Calculated properties

Compound; Space group; System; experimental value; Method; Remark; Result
tetragonal ordered InAs0.5Sb0.5; P-4m2, No. 115; -; -; SCAN; -; energy of formation -0.23 eV/atom
trigonal CePbLiBr6; P-31c, No. 163; -; -; r2SCAN+U; -; theoretical band gap 2.11 eV
orthorhombic Bi2K8Te; Immm, No. 71; -; -; r2SCAN+rVV10; -; "energy above hull 7 meV/atom; cohesive energy 2.05 eV/atom; density 3.19 g/cm³; formation energy with spin-orbit coupling -0.680 eV/atom"
Sc8MnZn2; C2/m; -; -; DFT-r2SCAN; metallic, and in good metals electrons carry most of the heat; "bulk over shear modulus 2.04; longitudinal sound speed 5.18 km/s; transverse sound speed 2.82 km/s; mean sound speed 3.15 km/s; Debye temperature 338 K; minimum lattice thermal conductivity 0.78 W/(m K)"
hcp rhodium; -; -; Rh (Fm-3m): bulk modulus = 270.4 GPa (300 K); DFT-r2SCAN; -; bulk modulus 281 GPa
orthorhombic SnNi6Sb; Pmm2, No. 25; -; -; DFT-r2SCAN; -; states at Fermi level with spin-orbit coupling 0.63 per eV per atom
tetragonal AuSrBa2; P4/mmm, No. 123; -; -; DFT-HSE06; -; elastic Debye temperature 122.7 K
Y2ZnC; P63/mmc; -; -; DFT-r2SCAN; -; "wavelength (dip in reflectance) 720 nm; reflectance (dip in reflectance) 43 %"
cubic MnNi3Se4; P-43m, No. 215; -; -; DFT-r2SCAN; -; "elastic constant (C11) 70.1 GPa; elastic constant (C12) 24.9 GPa; elastic constant (C44) 19.4 GPa"
SnO2; Pbcn; at 300 K; -; DFT-r2SCAN; -; "cubic forces at classical thermal displacements percent of harmonic 13; four phonon percent of heat carrying phonons scattering 2; tunnelling percent of conductivity 3"
D03-ordered triiron aluminide; -; -; ordered moment = 1.46 μB (for Fe, Fe II site, average); DFT-r2SCAN; -; "density of states within about 0.4 eV of the Fermi level 0.760 states/eV per atom; spin polarisation near the Fermi level -54.98 %; largest spin moment on one atom 2.652 μB"
tetragonal Sn4InMg3; P4/mmm, No. 123; -; -; DFT-r2SCAN; -; states at Fermi level with spin-orbit coupling 0.45 per eV per atom
inverse perovskite AlSc3C; -; n-type carriers; -; r2SCAN with spin–orbit coupling; The undoped crystal's own electrons and holes change the coefficient by 10 μV/K or more up to 10²⁰ per cm³ at 300 K, up to 10²¹ at 600 K and up to 10²¹ at 900 K, and the second set's often at heavier doping and lower temperature too. Those values hang on the overlap, and on giving electrons and holes the same relaxation time. r2SCAN can close a real gap. HSE06 gives these bands no gap; "Seebeck coefficient at 900 K (doping 1e+18 per cm³) -22 μV/K; Seebeck coefficient at 900 K (doping 1e+19 per cm³) -24 μV/K; Seebeck coefficient at 900 K (doping 1e+20 per cm³) -33 μV/K; Seebeck coefficient at 900 K (doping 1e+21 per cm³) -79 μV/K"
cubic ordered Hf0.75Zr0.25; Pm-3m, No. 221; -; -; DFT-PBEsol; -; energy of formation 0.06 eV/atom
Mg8RhZn2; C2/m; -; -; DFT-r2SCAN; -; elastic constant (C46) 2.2 GPa
monoclinic ordered Ba0.5Ca0.5CO3; P21/m, No. 11; -; -; DFT-r2SCAN; -; "mean Bader basin volume (Ba) 23.9 Å³; mean Bader basin volume (Ca) 11.7 Å³; mean Bader basin volume (C) 3.2 Å³; mean Bader basin volume (O) 15.2 Å³"
ferroelectric lithium niobate; R3c, No. 161; -0.5% biaxial strain in the (11-20) plane; unstrained LiNbO3 (R-3): highest zone-centre phonon = 738 cm⁻¹ (powder, Raman scattering); PET-OMat-S (machine-learned potential); without LO-TO splitting; top optical phonon 854 cm-1
monoclinic ordered GdI0.5Cl2.5; Pm, No. 6; -; -; r2SCAN+rVV10; -; "field gradient Vzz (I) -15.4 ×10²¹ V/m²; field gradient's asymmetry (I) 0.76; quadrupole coupling size (I) 257 MHz; highest NQR line (I) 70.6 MHz"
monoclinic KH3P2O6; P21/c, No. 14; -; -; DFT-r2SCAN; -; "elastic constant (C11) 34.8 GPa; elastic constant (C12) 19.2 GPa; elastic constant (C13) 17.8 GPa; elastic constant (C22) 54.8 GPa; elastic constant (C23) 9.1 GPa; elastic constant (C33) 52.1 GPa"
orthorhombic SrV2O10P2; Fdd2, No. 43; -; -; r2SCAN+U; -; "field gradient Vzz (Sr) 6.31 ×10²¹ V/m²; field gradient's asymmetry (Sr) 0.69; quadrupole coupling size (Sr) 46.6 MHz; highest NQR line (Sr) 7.45 MHz; field gradient Vzz (V) 2.38 ×10²¹ V/m²; field gradient's asymmetry (V) 0.36"
trigonal Co2Ir2Ru; P-3m1, No. 164; spins parallel; -; vdW-DF2; -; net moment 0.68 μB/atom
trigonal Ba35LiO36; P3m1, No. 156; -; -; r2SCAN0; -; density 6.16 g/cm³
monoclinic V3Pb2O9; Cc, No. 9; -; -; DFT-HSE06; -; theoretical band gap 2.97 eV
orthorhombic WKSbO6; Ima2, No. 46; -; WKSbO6 (pyrochlore-related, Fd-3m): density = 5.4886 g/cm³ (powder, calculated from X-ray cell); DFT-r2SCAN; -; "energy above hull 0.0 meV/atom; cohesive energy 5.23 eV/atom; density 5.35 g/cm³; formation energy with spin-orbit coupling -2.058 eV/atom"